Calculated properties

double perovskite Sr₂CaWO₆ (space group P2₁/c), substitutional La impurity at the Sr site (La_Sr); r2SCAN with HSE06 band edges (remark: further charges may be stable); unpaired electrons (charge +1): 0.00; unpaired electrons (charge 0): 1
MgNbO₃F (space group C2/m); r2SCAN; hole mass (at 2° from a): 6.8 m_e; hole mass (along b): 33 m_e; hole mass (at 2° from the normal to the ab plane): 45 m_e
Ru2ZrSi (space group Cmcm); r2SCAN; energy of formation: -0.73 eV per atom
BaCaMgAl (space group F-43m); r2SCAN; absorption of a small sphere in water (400 to 700 nm): 27 μm²/μm³; absorption of a small sphere in water (700 to 1350 nm): 7.0 μm²/μm³
TiIr (space group Cmmm), +1.5% biaxial strain in the (001) plane; GAM; volume: 15.3 Å³ per atom [observed: unstrained TiIr (P4/mmm): volume 14.74 Å³/atom (diffraction)]
tetragonal Mn₃Ge; r2SCAN; vibrational free energy (50 K): 37 meV/atom; vibrational free energy (100 K): 35 meV/atom; vibrational free energy (200 K): 21 meV/atom; vibrational free energy (298 K): -3 meV/atom; vibrational free energy (600 K): -120 meV/atom; vibrational free energy (1000 K): -334 meV/atom
Rh₄Ir₅ (space group I4/mmm); r2SCAN; interband ε2 (0.5 eV): 169; interband ε2 (0.75 eV): 79; interband ε2 (1 eV): 58; interband ε2 (1.25 eV): 48; interband ε2 (1.5 eV): 44; interband ε2 (2 eV): 38
La₂NI₂F (space group Ibam); r2SCAN+rVV10; electrons per atom (filled shells, La 5d): 1.5; band centre from the valence band top (filled shells, La 5d): -2.66 eV; electrons per atom (filled shells, La 4f): 0.2; band centre from the valence band top (filled shells, La 4f): -1.19 eV; electrons per atom (filled shells, N 2p): 3.8; band centre from the valence band top (filled shells, N 2p): -0.87 eV